At the r2SCAN+U level, Ni(VO)2(PO4)2·4H2O [I4/m] shows a mean atomic spin moment of nickel including its induced spin density of 2 Bohr magnetons and a mean atomic spin moment of vanadium including its induced spin density of 1 Bohr magnetons.

According to PET-MAD-S 1.6 (machine-learned potential), Be$_{4}$Ra$_{2}$AsP$_{3}$ [No. 38] has a transverse acoustic velocity v$_{T}$ in polycrystalline form of 2.645 km s⁻¹ and a Debye temperature (elastic) of 323.4 K.

According to r²SCAN, Mg2Si2AsP3 [C2] (at 600 K) has a third-order anharmonic force in classically sampled thermal configurations as a percent of the harmonic force of 24, a percentage contribution of four-phonon processes to the scattering of heat-carrying phonons of 12 and a percentage contribution of tunneling to thermal conductivity of 2.

At the r2SCAN+rVV10 level, Be$_{2}$SrTl$_{2}$F$_{8}$ [No. 5] shows an average net Bader charge per Tl atom of 0.89 e, an average net Bader charge per Sr atom of 1.75 e, an average net Bader charge per Be atom of 1.78 e and an average net Bader charge per F atom of -0.88 e.

At the HSE level, Cd4S3Se [I4/mmm] shows a formation enthalpy of -0.63 eV atom⁻¹.

According to r2SCAN+rVV10, La3Au3Sb4 [I-43d] has a B$_{0}$ of 82 GPa.

At the r2SCAN+rVV10 level, PaNaCsBr$_{6}$ [No. 163] shows a volume of 41.5 Å3/atom.

According to r²SCAN, testibiopalladite (PdSbTe) has a density of states at the Fermi level of 0.44 per eV per atom.

According to r²SCAN, Fr2ZnF6 [Fm-3m] has a magnetic moment of 0.00 Bohr magnetons per atom.

According to r²SCAN, V4MoMn [P-3m1] has a volume of 13.6 Å3/atom.

At the r²SCAN level, Sc2(CO3)3 [I213] shows an E above hull of 0.0 meV/atom, an energy of cohesion of 6.29 eV atom⁻¹ and a calculated density of 2.63 g/cm^3.

At the HSE level, Ga$_{5}$Sb$_{3}$Te$_{3}$ [No. 25] shows a calculated density of 5.399 g/cm^3, an average nearest-neighbor distance ⟨d$_{NN}$⟩ of 2.625 Å, a lattice parameter a of 4.285 Å, a b of 12.85 Å, a c-axis lattice parameter of 6.124 Å and an average Ga-site bond length (4 nearest neighbors) of 2.653 Å.

According to r²SCAN, YbNdS$_{3}$ [No. 63] (at 600 K) has a v$_{median}$ of heat carriers along the axis of largest κ of 1.7 km s⁻¹ and a median lifetime of heat-carrying phonons along the direction of highest thermal conductivity of 3.5 ps.

At the r²SCAN level, Au$_{3}$Ag$_{4}$Pt$_{2}$ [No. 2] shows a product of resistivity and electron mean free path along the least favourable axis of 12.8 ×10⁻¹⁶ Ω m².

At the r2SCAN+rVV10 level, V3Se4 [C2/m] shows a formation enthalpy of -1.05 eV atom⁻¹.

At the r2SCAN+U level, V$_{5}$Nd$_{4}$Si$_{4}$O$_{22}$ [No. 2] shows a rigidity modulus of 82.0 GPa, an E-modulus of 211 GPa, a Poisson's ratio of 0.29, a calculated density of 5.28 g/cm^3, a bulk modulus (K) of 166 GPa and a universal anisotropy index (5G_V/G$_{R}$ + K$_{V}$/K$_{R}$ − 6) of 0.29.

At the r²SCAN level, Ti5Ni2Cd2 [I4/mmm] shows a volume of 16.2 Å3/atom.

At the LDA (VWN) level, CuAu$_{7}$ [No. 139] (remark: doubtful) shows an average DOS within approximately ±0.2 eV of the Fermi level of 0.262 states/eV per atom.

According to DFT-LDA, PdGe2TeS4Se [P1] (on the lattice of PdPt2TeS4Se) has an average DOS within approximately ±0.2 eV of the Fermi level of 0.216 states/eV per atom.

According to r²SCAN, La6CO3N2 [C2/m] has a formation enthalpy of -2.14 eV atom⁻¹.

According to r²SCAN, Sc6GeAs2S3 [C2/m] has a density of states at the Fermi level of 0.29 per eV per atom.

According to r²SCAN, Ca2PtGe2 [P4/mbm] has a formation enthalpy of -0.84 eV atom⁻¹.

At the HSE level, cubic perovskite TaNaO$_{3}$ shows a theoretical minimum direct band gap of 4.560 eV, a Voigt–Reuss–Hill shear modulus of 124.1 GPa, a Hill-averaged Young's modulus of 312.8 GPa, a C$_{11}$ of 490.3 GPa, a C$_{12}$ of 80.71 GPa and a C$_{44}$ of 87.67 GPa. When TaNaO3 (orthorhombic, Pnma) is measured, the band gap is 4.1 eV (direct).

At the MACE-MPA-0 (machine-learned potential) level, CdK$_{2}$SiO$_{4}$ [No. 82] (remark: doubtful: it relaxed to a cell whose proportions differ from the given one's by over 8%) shows a min. optical phonon freq. at Γ (imag. as negative) of 67.70 cm-1.

According to DFT-LDA, LaZnGe2Si [I4mm] has a theoretical band gap of 0.00 eV.

At the r²SCAN level, theta-MnN [No. 139] (+0.8% biaxial strain in the (001) plane) shows a lattice parameter a of 3.000 Å, a c-axis lattice parameter of 4.129 Å, a calculated density of 6.161 g/cm^3, an average nearest-neighbor distance ⟨d$_{NN}$⟩ of 2.064 Å, a min. Mn–1NN distance of 2.064 Å and a longest Mn bond length in the first coordination shell of 2.122 Å. When unstrained MnN (I4/mmm) is measured, a = 2.994, c = 4.175 Å (synchrotron powder X-ray diffraction).

At the r²SCAN level, Ti2TaNi9 [P4/mmm] shows an interband contribution to ε$_{2}$ at 3 eV of 24 and an interband contribution to ε$_{2}$ at 5 eV of 7.4.

According to GGA-PBEsol, HgBa2CuO4 [P4/mmm] has an average DOS within approximately ±0.4 eV of the Fermi level of 0.107 states/eV per atom.

According to HSE, Ga$_{2}$Cu$_{2}$TeSe$_{3}$ [No. 5] has a theoretical minimum direct energy gap of 1.29 eV and a theoretical E$_{g}$^SOC of 1.18 eV.

At the r2SCAN+SOC level, Zn$_{3}$CdSe$_{4}$ [No. 38] shows a S$_{undoped}$(900 K) of -576 μV K⁻¹.

According to r2SCAN+rVV10, orthorhombic Cu$_{3}$Ge(001) covered by orthorhombic RuB$_{2}$(110) has an interfacial work of separation of 2.55 J/m^2, a shortest interfacial contact distance of 2.04 Å and a V$_{CPD}$ of 0.72 eV.

At the r2SCAN+SOC level, SnPtS [No. 29] (remark: The undoped crystal's own electrons and holes change the coefficient by 10 μV/K or more up to 10¹⁹ per cm³ at 900 K, and the second set's often at heavier doping and lower temperature too. Those values hang on the gap, and on giving electrons and holes the same relaxation time. r2SCAN usually makes a gap too narrow. HSE06 gives these bands a gap of 1.03 eV) shows a S$_{undoped}$(600 K) of -245 μV K⁻¹ and a S$_{undoped}$(900 K) of -154 μV K⁻¹.